DFT results

MgScSe2 in P4/mmm | PET-OMat-S (machine-learned potential) | atomic volume: 21 Å³/atom
Ca3Sc8In3Se8S8 in R-3m | r2SCAN+rVV10 | atomic volume: 23 Å³/atom
La2Zn3Sn3 in Pmmm | r2SCAN | atomic volume: 25 Å³/atom
Pb₄SnTe₅ in R-3m | PBEsol | atomic volume: 33 Å³/atom
magnesium selenide in R3m | PET-OMAD-S (machine-learned potential) | atomic volume: 26 Å³/atom
Ag₂IrWO₆ in P-1 | r2SCAN | atomic volume: 14 Å³/atom
wurtzite GaP in P63mc | MS-B86bl | atomic volume: 21 Å³/atom [measured: GaP (F-43m): volume 20.24 Å³/atom (diffraction)]
Co₂Pd in Pnma | r2SCAN | atomic volume: 12 Å³/atom
MnFeNiGa in F-43m | SCAN | atomic volume: 12 Å³/atom
Mg₃PoSe₂ in Cc | r2SCAN+rVV10 | atomic volume: 29 Å³/atom
Ca2CuO3 in Immm | PBEsol | atomic volume: 12 Å³/atom [measured: volume 12.56 Å³/atom (diffraction)]
ordered In₀.₂₅Ga₀.₇₅Sb₀.₂₅As₀.₇₅ in Pm | GFN1-xTB (tight binding) | atomic volume: 25 Å³/atom
Fe₂ScSbS₅ in P-1 | r2SCAN+rVV10 | atomic volume: 22 Å³/atom
LaTa₂NbN₆ in C2/m, NM calculation | r2SCAN | atomic volume: 13 Å³/atom
spinel zinc chromite | r2SCAN+U | atomic volume: 10 Å³/atom [measured: volume 10.32 Å³/atom (298 K, diffraction)]
La₂RhZn₃ in Pmm2 | r2SCAN | atomic volume: 23 Å³/atom
Ir₂CoPdSi₂ in P3m1, -2% equibiaxial strain in (0001) | SOGGA | atomic volume: 13 Å³/atom
MgAl₂SiN₄ in I-42m | r2SCAN | atomic volume: 10 Å³/atom
aluminium antimonide in P4₂/mnm | PET-MAD-S 1.6+D3(BJ) (machine-learned potential) | atomic volume: 30 Å³/atom [measured: AlSb (F-43m): volume 28.86 Å³/atom (diffraction)]
Ag₂Al in Cmmm, -1% uniaxial strain parallel to [010] | PBEsol | atomic volume: 16 Å³/atom
Bi₂HfO₄S in Pc | r2SCAN+rVV10 | atomic volume: 15 Å³/atom
L12 AlCu₃ | r2SCAN | atomic volume: 12 Å³/atom
Mg₆SnS₈ in Fm-3m | PET-MAD-S 1.6 (machine-learned potential) | atomic volume: 19 Å³/atom
CsNaInBi in R3m | PET-OMAD-S (machine-learned potential) | atomic volume: 41 Å³/atom
PdIn₃ in Pnma | r2SCAN | atomic volume: 22 Å³/atom
HfSnS₂Te₂ in P-3m1 | rev-vdW-DF2 | atomic volume: 26 Å³/atom
ordered Cs₀.₅Rb₁.₅CdPb in Pm | r2SCAN | atomic volume: 44 Å³/atom
D022 titanium trialuminide in I4/mmm | r2SCAN0 | atomic volume: 15 Å³/atom
γ′-Pt₃Al, -0.8% equibiaxial strain in (110) | LDA | atomic volume: 14 Å³/atom
Ti₃Ru in P4/mmm | PBEsol | atomic volume: 15 Å³/atom
Ti6MnCo in I4/mmm, at 4.5 GPa | r2SCAN | atomic volume: 15 Å³/atom
Sc₂HfS₄ in Cmmm | r2SCAN | atomic volume: 20 Å³/atom